First-principles data

Q: What does PBEsol give for Sc3Mo [Immm]?
A: The lowest optical phonon at the zone centre (negative if imaginary) is -90.64 cm⁻¹.

As measured, HoVO4 (I41/amd) has a C11 of 246.4 GPa.
Q: What does SCAN give for HoVO4 [I41/amd]?
A: The isotropic shear modulus is 53.8 GPa, the isotropic Young's modulus is 144 GPa, the isotropic Poisson's ratio is 0.339, the elastic constant C11 is 264 GPa, the elastic constant C12 is 56.3 GPa and the elastic constant C13 is 97.0 GPa.

Q: What does HSE06 give for a Sn atom occupying a Ga lattice site adjacent to an O atom occupying an As lattice site in zinc-blende GaAs?
A: The binding energy (positive if they attract) (O_As(+1) + Sn_Ga(+1) → O_As–Sn_Ga(+2)) is -0.35 eV.

Q: What does r²SCAN + spin-orbit coupling give for p-type carriers in SrCuSeF [P4/nmm]?
A: The Seebeck coefficient at 300 K (doping 1e+18 per cm³) is 589 μV/K, the Seebeck coefficient at 300 K (doping 1e+19 per cm³) is 392 μV/K, the Seebeck coefficient at 300 K (doping 1e+20 per cm³) is 209 μV/K and the Seebeck coefficient at 300 K (doping 1e+21 per cm³) is 71 μV/K.

Q: What does r²SCAN give for Mn6CoRh [P4/mmm]?
A: The states at the Fermi level per eV per atom of its element (Mn 3d) is 0.40, the states at the Fermi level per eV per atom of its element (Co 3d) is 0.46 and the states at the Fermi level per eV per atom of its element (Rh 4d) is 0.23.

Q: What does r²SCAN+U give for GaV2O4 [I4_1/amd]?
A: The field gradient Vzz (Ga) is -0.70 ×10²¹ V/m², the field gradient's asymmetry (Ga) is 0.02, the quadrupole coupling size (Ga) is 2.90 MHz, the highest NQR line (Ga) is 1.45 MHz, the field gradient Vzz (V) is -4.32 ×10²¹ V/m² and the field gradient's asymmetry (V) is 0.59.

Q: What does r²SCAN with HSE06 band edges give for a H interstitial defect in SrTiSiO5 [C2/c] (remark: further charges may be stable)?
A: The zero phonon line (hole capture at charge 0) is 3.70 eV, the relaxation energy (hole capture at charge 0) is 1.00 eV, the mean phonon energy (hole capture at charge 0) is 91 meV, the lower bound on the Huang Rhys factor (hole capture at charge 0) is 10.9, the classical barrier to nonradiative capture (hole capture at charge 0) is 1.83 eV and the emission peak if radiative (hole capture at charge 0) is 2.70 eV.

Q: What does HSE06 give for C16H17NO3S2 [P-1]?
A: The calculated least direct gap is 3.13 eV and the calculated band gap with spin-orbit coupling is 3.13 eV.

Q: What does r²SCAN give for ordered Hf0.75Ti0.25O2 [P-1]?
A: The elastic constant (C11) is 334 GPa, the elastic constant (C12) is 84.3 GPa, the elastic constant (C13) is 164 GPa, the elastic constant (C22) is 266 GPa, the elastic constant (C23) is 173 GPa and the elastic constant (C33) is 399 GPa.

Task: estimate the r²SCAN+rVV10 result for TaAs2 [C2/m].
Answer: formation energy -0.6 eV per atom

Q: What does HSE06 give for K2CoF4 [C2/m]?
A: The sizes of the largest moments within atomic spheres (Co) is 2.64 μB.

Q: What does r²SCAN give for Mg2InSn3 [Cmmm]?
A: The density is 5.84 g/cm³.

Q: What does r²SCAN give for a neutral Sc vacancy in Sc2CoIn [P4/mmm] (scandium-rich environment)?
A: The unrelaxed formation energy is 2.94 eV and the change of net moment is 0.2 μB.

Task: estimate the LDA result for NbRhSi [F-43m].
Answer: bulk modulus 212 GPa

Task: estimate the r²SCAN result for NaNiPu2S4 [Cmcm].
Answer: site moments (Ni) -0.83 μB and site moments (Pu) 4.64 μB

Q: What does AM05 give for Mg2Co3Ga [R-3m] (ε_biax = +1% in the (0001) plane)?
A: The magnetic moment is 0.6 μB per atom.